DFT results

* MoSc3N4 [P2/c], H interstitial: r2SCAN binding energy of one added H atom -1.74 eV, volume that one added H atom takes up 3.5 Å³, change of the cell's net moment with one H atom added 1 μB
* IrCoCrMo [Pmmm]: r2SCAN site moments (Mo) -0.50 μB, site moments (Cr) 2.31 μB, site moments (Co) -1.32 μB, site moments (Ir) -0.03 μB
* La2RuAgGa [P21/m]: r2SCAN electrons per atom (filled shells, Ag 4d) 9.7, band centre from the Fermi level (filled shells, Ag 4d) -5.21 eV, electrons per atom (filled shells, Ga 4s) 1.3, band centre from the Fermi level (filled shells, Ga 4s) -6.37 eV, electrons per atom (filled shells, Ga 4p) 2.1, band centre from the Fermi level (filled shells, Ga 4p) -2.43 eV
* Ba6P2N [P21/c]: HSE06 theoretical band gap 0.24 eV
* chalcopyrite ZnGeAs2 [I-42d], holes: HSE06 + SOC highest power factor over relaxation time (with a coefficient of at least 100 microvolt per K, 300 K) 5.9 ×10¹⁰ W/(m K² s), highest power factor over relaxation time (with a coefficient of at least 100 microvolt per K, 600 K) 26 ×10¹⁰ W/(m K² s), highest power factor over relaxation time (with a coefficient of at least 100 microvolt per K, 900 K) 55 ×10¹⁰ W/(m K² s)
* Mg2RhAl [P4mm]: r2SCAN mean Bader basin volume (Mg) 9.7 Å³, mean Bader basin volume (Rh) 31.0 Å³, mean Bader basin volume (Al) 18.1 Å³
* Na2LuMoO8P [Ibca], H interstitial: r2SCAN with HSE06 band edges (remark: further charges may be stable) transition level above valence band (+1/-1) 4.49 eV, transition level below conduction band (+1/-1) 1.22 eV
* GaNa3B4O9 [P21/m]: r2SCAN + SOC valence spin splitting 0.00 meV, valence spin splitting coefficient α 0.00 eV Å, conduction spin splitting 0.00 meV, conduction spin splitting coefficient α 0.00 eV Å
* SnNi5S [P4/mmm]: r2SCAN net spin moment (with spin-orbit coupling) 0.56 μB per formula unit
* Zn2SiO4-V [Imma], In substituting for Si, 1 in 4: r2SCAN lattice constant a 5.792 Å, lattice constant b 11.77 Å, lattice constant c 8.508 Å, mean distance from the doped site to its 4 nearest neighbours 2.034 Å, change in volume per atom 4.833 %
* Sn3Ga4Au4 [Immm]: r2SCAN states at the Fermi level per eV per atom of its element (Au 5d) 0.088, states at the Fermi level per eV per atom of its element (Ga 4s) 0.12, states at the Fermi level per eV per atom of its element (Ga 4p) 0.32, states at the Fermi level per eV per atom of its element (Sn 5s) 0.075, states at the Fermi level per eV per atom of its element (Sn 5p) 0.50
* GaZn4Ba2Si3 [P-4m2]: r2SCAN mean Bader basin volume (Ba) 24.8 Å³, mean Bader basin volume (Zn) 16.8 Å³, mean Bader basin volume (Ga) 20.5 Å³, mean Bader basin volume (Si) 23.5 Å³
* Hf6MnGe2 [P-62m]: r2SCAN field gradient Vzz (Mn) 3.34 ×10²¹ V/m², field gradient's asymmetry (Mn) 0.00, quadrupole coupling size (Mn) 26.6 MHz, highest NQR line (Mn) 7.99 MHz, field gradient Vzz (Ge) 2.69 ×10²¹ V/m², field gradient's asymmetry (Ge) 0.00
* film of rutile-type IrO2(110) on tetragonal SnF4(001): r2SCAN+rVV10 (remark: this method failed a lab check: work of separation) work of separation 0.436 J/m²
* Al5Rh2Sr [Immm]: r2SCAN plasma frequency 4.89 eV, rms Fermi velocity 6.32 ×10⁵ m/s, resistivity times mean free path 13.4 ×10⁻¹⁶ Ω m², lowest plasma frequency 4.02 eV, highest plasma frequency 5.77 eV, resistivity times mean free path along best axis 9.77 ×10⁻¹⁶ Ω m²
* PuAuKS3 [Cmcm]: r2SCAN+rVV10 energy above hull 5 meV/atom, cohesive energy 4.30 eV/atom, density 6.54 g/cm³, formation energy with spin-orbit coupling -1.362 eV/atom
* Sr2Mn3(HPO4)2(PO4)2 [P21/c], (10-1) surface, ending in O over O and Sr: r2SCAN+U outer atoms move out from slab middle (O) -0.70 Å
* 6H-AlCaSi [P63/mmc]: r2SCAN interband ε2 (3 eV) 11, interband ε2 (5 eV) 6.8
* chalcopyrite MgSiAs2: HSE06 theoretical least direct gap 1.78 eV [measured: optical gap 1.83 eV (at an unstated temperature)]
* RhAgGeS4 [Imma]: HSE06 theoretical widest gap near the Fermi level 1.614 eV, theoretical gap between filled and empty levels 1.614 eV
* AlCu2Ti [P63/mmc], +0.75% biaxial strain in the (0001) plane: PET-OMat-S (machine-learned potential) energy relative to the unstrained cell 1.404 meV/atom, mean in-plane stress, positive in tension 2.096 GPa
* ordered Hg0.5Zn0.5Se0.25Te0.75 [P-4m2], Cl substituting for Te (next to 2 Hg and 2 Zn), 1 in 12: LDA (remark: doubtful: it includes the strain energy of another functional's geometry) substitution energy 0.02 eV
* PuSc2Li3Se6 [C2/m]: r2SCAN electrons per atom (filled shells, Sc 3d) 1.6, electrons per atom (filled shells, Pu 6d) 2.2, electrons per atom (filled shells, Pu 5f) 5.3, band centre from the valence band top (filled shells, Pu 5f) -0.55 eV, electrons per atom (filled shells, Se 4p) 4.8, band centre from the valence band top (filled shells, Se 4p) -2.63 eV
* LaPO4 [I41/amd]: r2SCAN bulk modulus 124 GPa [measured: LaPO4 (monazite, P21/c): bulk modulus 99 GPa]